First-principles data

Crystal & Space group & System & Functional & Remark & Result & experiment \\
\hline
LuHfSbO6 & P312, no. 149 & using the LaHfSbO6 cell parameters & HSE06+BSE & - & refractive index at 589 nm with excitons 2.099 & - \\
rutile titanium(IV) oxide & P42/mnm, no. 136 & P interstitial (P_i) & r2SCAN with HSE06 band edges & further charges may be stable & transition level above valence band (+5/+4) 3.16 eV; transition level below conduction band (+5/+4) 0.22 eV & - \\
1T-silicon ditelluride & - & - & r2SCAN+rVV10 & - & mean phonon frequency (Si) 239 cm-1; mean phonon frequency (Te) 98 cm-1 & - \\
NbMnGaC & P-3m1 & - & r²SCAN & - & mean Bader charge (Nb) 1.22 e; mean Bader charge (Mn) 0.85 e; mean Bader charge (Ga) -0.47 e; mean Bader charge (C) -1.60 e & - \\
cubic KCl (100)/cubic KHgF3 (100) & - & - & r2SCAN+rVV10 & - & work of separation 0.891 J/m²; shortest distance across 2.55 Å; interface dipole -0.0686 eV & - \\
Im-3m Na(100) on Cmcm CrB(010) & - & - & r2SCAN+rVV10 & - & shortest distance across 2.76 Å & - \\
cubic YZn (100)/cubic NaF (100) & - & - & r2SCAN+rVV10 & - & shortest distance across 2.19 Å; interface dipole 1.61 eV & - \\
SrCa8Sb6 & R-3, no. 148 & - & r2SCAN+rVV10 & - & gap slope with pressure -119 meV/GPa; calculated gap slope with log volume 3.69 eV; calculated least direct gap slope with log volume 3.40 eV; hydrostatic bulk modulus 31.0 GPa & - \\
Y6PN2S2 & C2/m, no. 12 & - & r²SCAN & - & field gradient Vzz (P) 1.82 ×10²¹ V/m²; field gradient's asymmetry (P) 0.93; field gradient Vzz (N) -0.69 ×10²¹ V/m²; field gradient's asymmetry (N) 0.01; quadrupole coupling size (N) 0.339 MHz; highest NQR line (N) 0.255 MHz & - \\
SO2 & Aea2 & - & LDA & - & hole mass (harmonic mean over directions) 1.450 m_e & - \\
WZ indium monophosphide & - & - & GFN1-xTB (tight binding) & - & volume 27 Å³ per atom & InP (F-43m): volume 25.41 Å³/atom (diffraction) \\
FrMnP4O12 & P21 & - & r2SCAN+U & - & sizes of spin moments (with spin-orbit coupling, Mn) 3.36 μB; net spin moment (with spin-orbit coupling) 4.00 μB per formula unit & - \\
trigonal GeO2 (10-10)/MoS2 monolayer & - & - & r2SCAN+rVV10 & an idealized interface; this method failed its lab check & inverse interface capacitance with relaxed ions 7.8 m²/F; added equivalent oxide thickness with relaxed ions 2.7 Å & - \\
LiZnBe5BO8 & P-42m, no. 111 & - & r²SCAN & - & density 3.58 g/cm³; energy above competing phases 63 meV/atom; cohesive energy 5.83 eV/atom & - \\
BiOBr monolayer contacted by NbS2 & - & - & r2SCAN+rVV10 & - & unrelaxed work of separation 0.231 J/m²; spacing 3.322 Å; work function of the contact 6.280 eV; change of vacuum level on adding the sheet -0.128 eV & - \\
Ba6As3P & P21/c, no. 14 & neutral missing P atom (VP), P-rich limit & r2SCAN+rVV10 & Another defect let the crystal relax to a form that is 10 meV per atom lower, so the crystal is unstable at 0 K & defect formation energy 3.0 eV & - \\